Simulation summary

HoWO₄Cl (C2/m, no. 12), positive charge carriers (holes) by HSE06 → Seebeck coefficient at 900 K and a carrier concentration of 1e+18 cm⁻³ 763 μV/K, Seebeck coefficient at 900 K and a carrier concentration of 1e+19 cm⁻³ 565 μV/K, Seebeck coefficient at 900 K and a carrier concentration of 1e+20 cm⁻³ 366 μV/K, Seebeck coefficient at 900 K and a carrier concentration of 1e+21 cm⁻³ 159 μV/K
wurtzite beryllium monoxide, F_O-V_Be by r²SCAN → lowest obtained energy ΔE_min at 2.72 Å defect spacing and charge -1, measured from the closest-pair configuration 1.05 eV, lowest obtained energy ΔE_min at 3.15 Å defect spacing and charge -1, measured from the closest-pair configuration 1.23 eV, lowest obtained energy ΔE_min at 3.16 Å defect spacing and charge -1, measured from the closest-pair configuration 1.25 eV, lowest obtained energy ΔE_min at 3.83 Å defect spacing and charge -1, measured from the closest-pair configuration 1.23 eV
CoPt2Cu (R-3m) by HSE06 → calculated band-gap energy 0.00 eV
Bi2Ge3S6 (R3m) by r2SCAN+rVV10 → atomic volume 22.9 Å^3/atom
Sr₂Pd₂Al (Fdd2, no. 43), (001) in-plane biaxial strain of +1% by GGA-PBEsol → atomic volume 24.2 Å^3/atom [observed: unstrained Sr2Pd2Al (Fdd2): volume 24.52 Å³/atom (293 K, diffraction)]
K₃Y(BO₃)₂ (Pnnm, no. 58), positive charge carriers (holes) by HSE06 + SOC → largest ratio of power factor to scattering time at 300 K 7.8 ×10¹⁰ W/(m K² s), largest ratio of power factor to scattering time at 600 K 18 ×10¹⁰ W/(m K² s), largest ratio of power factor to scattering time at 900 K 23 ×10¹⁰ W/(m K² s)
URh₂Ge₂ (I4/mmm, no. 139), (001)-oriented surface, outermost layer U, subsurface Ge by r²SCAN → E_vac − E_F 2.44 eV
YSc₂ZrSb₂ (I4mm, no. 107) by r²SCAN → wavelength at the reflectance minimum 510 nm, dip reflectivity R_dip 38 %
Tl2Sb3Te6 (R-3m) by r2SCAN+rVV10 → ħω_p,a 2.49 eV, plasma frequency ω_p along b 2.49 eV, plasma frequency ω_p along c 2.04 eV, ω_p (maximum over directions) 2.49 eV
YbMgNiH₄ (P2₁3, no. 198) by r²SCAN → atomic volume 10.3 Å^3/atom
Nb₂Mo₂AgCu₃ (P4mm, no. 99), (001) in-plane biaxial strain of +1.6% by AM05 → mean density of states in a window of roughly ±0.2 eV centred on E_F 0.778 states/eV per atom
K2MnI5 (I4mm) by r2SCAN+U+rVV10 → magnetisation μ_0M 0.14 T, spin polarisation at the Fermi level 100 %